How well do first-principles methods describe NaCl-type BaS?

Entropy at 300 K
- expt.: 78.2 J/(mol K) (standard entropy, 298.15 K, evaluated compilation)
- expt.: 78.4 J/(mol K) (standard entropy, 298.15 K, low-temperature calorimetry)
- expt.: 78 J/(mol K) (standard entropy, 298 K)
- expt.: 78.24 J/(mol K) (standard entropy, 298 K)
- calculated, PET-OMAD-S (machine-learned potential): 80.76 J/(K mol BaS)
- calculated, DFT-PBEsol: 78.84 J/(K mol BaS)
- calculated, DFT-PBE: 80.84 J/(K mol BaS)
- calculated, DFT (LDA): 77.24 J/(K mol BaS)

Lattice constant a
- expt.: 6.388 Å (NaCl type, 294 K)
- calculated, DFT-PBEsol: 6.343 Å
- calculated, optB88-vdW: 6.392 Å
- calculated, PBE0: 6.408 Å
- calculated, r2SCAN+rVV10: 6.392 Å
- calculated, DFT-r2SCAN: 6.422 Å
- calculated, HSE06+D3: 6.312 Å
- calculated, optB86b-vdW: 6.366 Å
- calculated, r2SCAN+D3: 6.393 Å
- calculated, BEEF-vdW: 6.462 Å
- calculated, r2SCANh: 6.425 Å
- calculated, DFT (LDA): 6.306 Å
- calculated, DFT-PBE: 6.429 Å
- calculated, vdW-DF2: 6.539 Å
- calculated, DFT-HSE06: 6.405 Å

Density
- expt.: 4.36 g/cm³
- expt.: 4.25 g/cm³ (cubic, 298 K)
- calculated, DFT-HSE06: 4.27 g/cm³
- calculated, DFT-r2SCAN: 4.24 g/cm³
- calculated, DFT-PBE: 4.206 g/cm³
- calculated, DFT (LDA): 4.486 g/cm³
- calculated, SCAN: 4.26 g/cm³
- calculated, r2SCAN+rVV10: 4.31 g/cm³
- calculated, HSEsol: 4.4 g/cm³
- calculated, DFT-PBEsol: 4.41 g/cm³
- calculated, vdW-DF-cx: 4.41 g/cm³
- calculated, r2SCANh: 4.24 g/cm³

Direct gap
- expt.: 3.94 eV (smallest direct gap, NaCl type, single crystal, 2 K, direct gap at X point)
- calculated, DFT-PBE: 2.33 eV
- calculated, optB86b-vdW: 2.25 eV
- calculated, DFT (LDA): 1.98 eV
- calculated, PBE0@PBE: 3.88 eV
- calculated, DFT-r2SCAN: 2.69 eV
- calculated, PBEsol-1/2, on the r2SCAN+rVV10 structure: 4.00 eV
- calculated, vdW-DF-cx: 2.36 eV
- calculated, PBE0: 4.01 eV
- calculated, DFT-HSE06: 3.27 eV
- calculated, revTPSS: 2.37 eV
- calculated, GW (G0W0@PBE): 3.64 eV
- calculated, GW (G0W0@PBEsol): 3.52 eV
- calculated, DFT-PBEsol: 2.13 eV
- calculated, GW (G0W0@HSE06): 4.01 eV

Cohesive energy
- expt.: 918 kJ/mol, or 4.76 eV per atom (heats of formation)
- expt.: 4.7 eV per atom (from formation heats)
- expt.: 217.6 kcal/mol, or 4.718 eV per atom
- expt.: 226 kcal/mol, or 4.9 eV per atom (298 K)
- calculated, RPA, on the r2SCAN+rVV10 structure: 4.7 eV/atom
- calculated, DFT-r2SCAN: 4.92 eV/atom
- calculated, AFQMC, on the r2SCAN+rVV10 structure: 4.9 eV/atom
- calculated, diffusion Monte Carlo, on the r2SCAN+rVV10 structure: 4.87 eV/atom
- calculated, DFT-PBE: 4.6 eV/atom
- calculated, the RPA on formation and cohesion (on r2SCAN's orbitals): 4.7 eV/atom
- calculated, diffusion Monte Carlo on cohesion (with LDA's fixed nodes): 4.83 eV/atom
- calculated, r2SCAN+rVV10: 5.1 eV/atom
- calculated, AFQMC on cohesion (with the RPA's size correction): 4.898 eV/atom

Band gap
- expt.: 3.81 eV (NaCl type, single crystal, 2 K, indirect, X conduction band to Γ valence band)
- expt.: 3.78 eV (rock salt, indirect)
- expt.: 3.88 eV
- expt.: 4.0 eV
- calculated, PBEsol+SOC: 1.98 eV
- calculated, GW (G0W0@HSE06): 3.89 eV
- calculated, PBE+D3(BJ): 2.17 eV
- calculated, PBEsol-1/2, on the r2SCAN+rVV10 structure: 3.98 eV
- calculated, mBEEF: 2.99 eV
- calculated, CAM-B3LYP, on the r2SCAN+rVV10 structure: 5.95 eV
- calculated, PBE+D3: 2.20 eV
- calculated, DFT (LDA): 1.91 eV
- calculated, DFT-PBEsol: 2.03 eV
- calculated, DFT-HSE06: 3.12 eV
- calculated, GW (G0W0@PBE): 3.45 eV
- calculated, BLYP+D3(BJ): 2.32 eV
- calculated, PBE0: 3.86 eV
- calculated, GW (G0W0@LDA): 3.58 eV

Electronic dielectric constant
- expt.: 4.64 (rock-salt)
- expt.: 4.5 (rock-salt)
- calculated, PBE0: 4.24
- calculated, DFT-HSE06: 4.28
- calculated, revPBE+D3: 4.73
- calculated, DFT-PBE: 4.807
- calculated, DFT-r2SCAN: 4.41
- calculated, r2SCAN with spin-orbit coupling, by independent particles and with the shift to HSE06's gap, on the r2SCAN+rVV10 structure: 4.38
- calculated, DFT (LDA): 5.152
- calculated, r2SCAN, on the r2SCAN+rVV10 structure: 4.41
- calculated, r2SCAN+rVV10 with independent particles and r2SCAN+rVV10's gap, on the r2SCAN+rVV10 structure: 4.74
- calculated, BLYP: 4.52
- calculated, RPBE: 4.55
- calculated, HSEsol: 4.4
- calculated, r2SCAN+rVV10 shifted to the HSE06 gap: 4.4
- calculated, DFT-PBEsol: 5.003

Heat capacity at 300 K
- expt.: 49.4 J/(mol K) (heat capacity, 298.15 K)
- expt.: 50 J/(mol K) (heat capacity, cubic)
- calculated, DFT-PBE: 49.16 J/(K mol BaS)
- calculated, PET-OMAD-S (machine-learned potential): 48.92 J/(K mol BaS)
- calculated, DFT-PBEsol: 48.86 J/(K mol BaS)
- calculated, DFT (LDA): 48.64 J/(K mol BaS)

Bulk modulus
- expt.: 55.1 GPa (high-pressure X-ray diffraction)
- expt.: 55.6 GPa
- calculated, r2SCANh: 44.7 GPa
- calculated, PET-OMAD-S (machine-learned potential): 44.79 GPa
- calculated, DFT-PBEsol: 46.56 GPa
- calculated, PET-MAD, Reuss's bound at 300 K, on a structure that the potential relaxed and DFT didn't: 43.2 GPa
- calculated, DFT (LDA): 51.04 GPa
- calculated, rev-vdW-DF2: 45.2 GPa
- calculated, vdW-DF2: 40.3 GPa
- calculated, revPBE: 38.1 GPa
- calculated, DFT-PBE: 41.89 GPa
- calculated, PBE0: 44.4 GPa
- calculated, DFT-HSE06: 44.15 GPa
- calculated, PBEsol, Reuss's bound at 300 K, on the crystal relaxed again in that: 44.3 GPa
- calculated, r2SCAN0: 46.1 GPa
- calculated, rVV10: 45.6 GPa

Thermal expansion at 300 K
- expt.: 12 10⁻⁶/K (cubic, 298 to 1273 K)
- calculated, PET-OMAD-S (machine-learned potential): 12.96 10⁻⁶/K
- calculated, DFT (LDA): 11.6 10⁻⁶/K
- calculated, DFT-PBE: 14.65 10⁻⁶/K
- calculated, DFT-PBEsol: 12.92 10⁻⁶/K